First-principles data

crystal	space group	system	functional	remark	cell volume per atom [A^3/atom]	expt.
Ni$_8$Si$_2$P	No. 12	-	DFT-r2SCAN	-	10.8	-
Al$_2$TeSe$_4$	No. 87	-	r²SCAN+rVV10	-	25.9	-
ordered KIn$_{0.75}$Ga$_{0.25}$P	No. 6	-	DFT-r2SCAN	-	28.2	-
Rb3SrMg2F9	P-3m1	-	DFT-r2SCAN	-	15.4	-
CdPd$_5$P	No. 123	-	DFT-r2SCAN	-	15.5	-
VTe$_2$	No. 186	-	DFT (LDA)	doubtful	23.1	VTe2 (C2/m): volume = 24.47 Å³/atom (diffraction)
WNbTe4	Amm2	-	rVV10	-	27.3	-
TaMo4Si3	I4/mcm	-	DFT-r2SCAN	-	14.6	-
Sn$_2$Mo	No. 70	-	DFT-r2SCAN	-	20.9	-
ordered HgSe$_{0.5}$S$_{0.25}$Te$_{0.25}$	No. 121	-	PET-OMat-S (machine-learned potential)	-	31.2	-
Nb2S5	P21/m	-	rVV10	-	23.7	-
AlZnAgS$_3$	No. 8	-	DFT-HSE06	-	20.9	-
Ba$_5$B$_3$O$_9$Br	No. 4	-	r²SCAN+rVV10	-	17.5	-
Al$_2$NiHf	No. 63	-	DFT-r2SCAN	-	15.3	-
Ca5Al2Bi	I4/mcm	-	DFT-r2SCAN	-	31.4	-
delafossite GaCuO$_2$	No. 166	-	DFT-r2SCAN	-	10.9	volume = 11.32 Å³/atom (diffraction)
FeBa$_3$SbO$_7$	No. 107	-	r²SCAN+U	-	15.1	-
AlCdCuS$_3$	No. 8	(001)-plane biaxial strain: +1%	DFT-PBEsol	-	20.2	-
B2 ZrCo	-	-	DFT-PBEsol	not the ground state	15.5	volume = 16.09 Å³/atom (diffraction)
ordered Sr$_{0.8}$Ca$_{0.2}$S	No. 139	-	DFT (LDA)	-	24.9	-
ErCmS$_3$	No. 63	-	DFT-r2SCAN	-	23.0	-
Ba2Pd6InSb	R-3m	-	DFT-r2SCAN	-	24.7	-
KCdSbBr3Cl3	P1	-	DFT-r2SCAN	-	33.2	-
SnPbTe2	P4/nmm	4 + 4 superlattice	SevenNet-0 (machine-learned potential)	-	34.1	-
GaAl4N2Sb3	I-4m2	-	DFT (LDA)	-	18.9	-
NiCeGe	No. 194	-	DFT-r2SCAN	-	19.2	NiCeGe (Pnma): volume = 18.83 Å³/atom (diffraction)
CuMoZr$_2$	No. 123	-	DFT-r2SCAN	-	18.0	-
InLaTe$_2$	No. 160	uniaxial strain ∥ [11-20]: +2%	mBEEF	-	39.0	-
Cd$_{11}$Np	No. 221	-	DFT-r2SCAN	-	22.5	-
BaCN$_2$	No. 205	-	r²SCAN+rVV10	-	18.5	-
Cs2LiVS4	Fddd	-	r²SCAN+rVV10	-	29.5	volume = 29.98 Å³/atom (diffraction)
HfBi	P4/nmm	-	DFT-r2SCAN	-	28.3	-